Simulation summary

Crystal	Space group	System	measured	Method	Remark	Result
(H₃O)Al(H₅O₂)F₅·2H₂O	Pc	-	-	r²SCAN+rVV10 and r²SCAN	-	electron Frohlich coupling 3.90; electron polaron binding 349 meV; electron polaron mass 1.3 m_e; hole Frohlich coupling 13.5; mean longitudinal polar phonon 85 meV
3R-zirconium(II) chloride	R3m	-	-	r²SCAN	-	density 3.98 g/cm³; energy above competing phases -80 meV/atom; cohesive energy 4.72 eV/atom
W₂NiAl₃	R3̄m	-	-	PBEsol	-	density of states within about 0.2 eV of the Fermi level 0.416 states/eV per atom; shear modulus (Hill average) 140.9 GPa; Young's modulus (Hill average) 345.1 GPa; elastic constant C11 376.2 GPa; elastic constant C12 104.2 GPa; elastic constant C13 113.3 GPa
ZrCu₂Ga	Fm3̄m	-	-	PBEsol	-	density of states within about 0.2 eV of the Fermi level 0.296 states/eV per atom; mean Fermi velocity 7.495 10⁵ m/s; shear modulus (Hill average) 41.09 GPa; Young's modulus (Hill average) 112.6 GPa; Drude plasma energy (mean over directions) 5.443 eV; resistivity times mean free path, ρλ (mean over directions) 12.19 10⁻¹⁶ Ω m²
Ti₂Zn₃	P4/m	-	-	r²SCAN	-	log moment slope with log volume 1.48; hydrostatic bulk modulus 109 GPa
ordered CdSe₀.₅S₀.₅	P3m1	-	-	r²SCAN	-	r2SCAN gap without the coupling 1.25 eV
(001)-oriented BeCdSi₂P₄ surface	I4̄	terminated by half a layer of P over CdSi, from the bulk band edges	-	HSE06	-	surface electron affinity 4.1 eV
Ba₇H₁₂I₂	P6̄	-	-	r²SCAN	-	hole mass (in the ab plane) 3.8 m_e; hole mass (along c) 0.85 m_e
YCoAl	Pnma	-	-	r²SCAN	-	elastic constant (C11) 146 GPa; elastic constant (C12) 60.7 GPa; elastic constant (C13) 43.5 GPa; elastic constant (C22) 120 GPa; elastic constant (C23) 66.7 GPa; elastic constant (C33) 134 GPa
ZrNi₆Zn	P6̄m2	-	-	r²SCAN	-	net moment 0.1 μB per atom
SrAgP	P63/mmc	(10-11) surface, ending in half a plane of Sr over Ag, from the bulk band edges	-	r²SCAN	-	surface electron affinity 1.7 eV
C₁₄H₈O₂	P2₁/c	-	volume = 9.75 Å³/atom (162 K, diffraction)	r²SCAN+rVV10	-	volume 9 Å³ per atom
PtCuAl₂	Fm3̄m	-	-	r²SCAN	metallic, and in good metals electrons carry most of the heat	bulk over shear modulus 3.84; longitudinal sound speed 4.96 km/s; transverse sound speed 2.18 km/s; mean sound speed 2.46 km/s; Debye temperature 306 K; minimum lattice thermal conductivity 0.91 W/(m K)
Y₅ScSe₃S₃	Cm	-	-	AM05	-	density of states within about 0.4 eV of the Fermi level 0.287 states/eV per atom
IrGaAl₄	I4₁/amd	-	-	PBEsol	-	density of states within about 0.4 eV of the Fermi level 0.332 states/eV per atom; shear modulus (Hill average) 49.00 GPa; Young's modulus (Hill average) 126.7 GPa; elastic constant C11 143.7 GPa; elastic constant C12 73.24 GPa; elastic constant C13 80.65 GPa
P-3m1 MgI2(0001) on P-3m1 La2O3(01-11)	-	-	-	r²SCAN+rVV10	-	work of separation 0.28 J/m²; shortest distance across 3.32 Å; interface dipole -0.07 eV
VNi6Pd	P4/mmm	-	-	r²SCAN	-	log moment slope with log volume 6.98; hydrostatic bulk modulus 215 GPa
Rb₃SiH₇	P4/mbm	-	-	vdW-DF	-	calculated smallest direct gap 3.374 eV
magnesium zirconium trioxide	R3c	Ga_Zr center	-	the study of a defect (r²SCAN, against HSE06's band edges, with one trapped carrier's self-interaction removed)	-	defect's formation energy in mid-gap, under the growth that favours it 0.39 eV
SmFeB4	Pbam	-	-	r²SCAN	-	net moment without 4f moments 1.56 μB per formula unit; magnetisation without 4f moments 0.30 T; spin polarisation at Fermi level percent without 4f moments 29
Mg₅Zn₂In	Fmmm	-	-	MS1	-	density of states within about 0.4 eV of the Fermi level 0.384 states/eV per atom
CrFe₂Al	P4/mmm	Ti_Cr center, 1-in-8 replacement	-	r²SCAN	doubtful: the cells may be in different spin or electronic states, so their differences needn't come from the stated change	substitution energy -2.1 eV
Cs₂MgInSb₂	Ibam	-	-	r²SCAN+rVV10	-	nearest neighbours (Mg–Sb) 2.94 Å; nearest neighbours (In–Sb) 3.06 Å; nearest neighbours (Cs–Sb) 3.88 Å
MoPt₂	Immm	-	-	HSE12s	-	density of states within about 0.2 eV of the Fermi level 0.497 states/eV per atom; mean Fermi velocity 6.383 10⁵ m/s
beta-Y₂NCl₃	-	-	-	r²SCAN	-	strongest infrared line 393 cm-1; strongest infrared line's intensity 1071 km/mol; total infrared intensity 2995 km/mol; highest polar longitudinal frequency 608 cm-1
MnAlO3	P-1	at 300 K	-	r²SCAN+U	-	lattice thermal conductivity within one 100 nm grain (a) 12 W/(m K); lattice thermal conductivity within one 100 nm grain (b) 11 W/(m K); lattice thermal conductivity within one 100 nm grain (c) 12 W/(m K)
C₂₄H₂₂N₈O₈Zn	P1̄	-	-	r²SCAN+rVV10	-	hole mass (along a) 3.0 m_e
Ga/Si(110)	-	-	Ga on Si: Schottky barrier for electrons = 0.72 eV (C-V)	r²SCAN with HSE06 band edges	-	electron barrier 0.736 eV; hole barrier 0.383 eV
PbIn₂NpCl₈	P2/m	-	-	r²SCAN+rVV10	-	site moments (Np) 2.88 μB
Zn₆SSe₂Te₃	P3m1	-	-	WC	-	calculated smallest direct gap 0.560 eV
ScAu₄	I4/m	-	-	r²SCAN	-	highest mode slope 3.4 cm-1/GPa; highest mode Gruneisen parameter 2.30; least Gruneisen parameter of modes from 50 cm-1 2.07; bulk modulus 143 GPa
antiperovskite SrPt₃P	-	-	-	r²SCAN	-	mean Bader charge (Sr) 1.44 e; mean Bader charge (Pt) -0.48 e; mean Bader charge (P) 0.01 e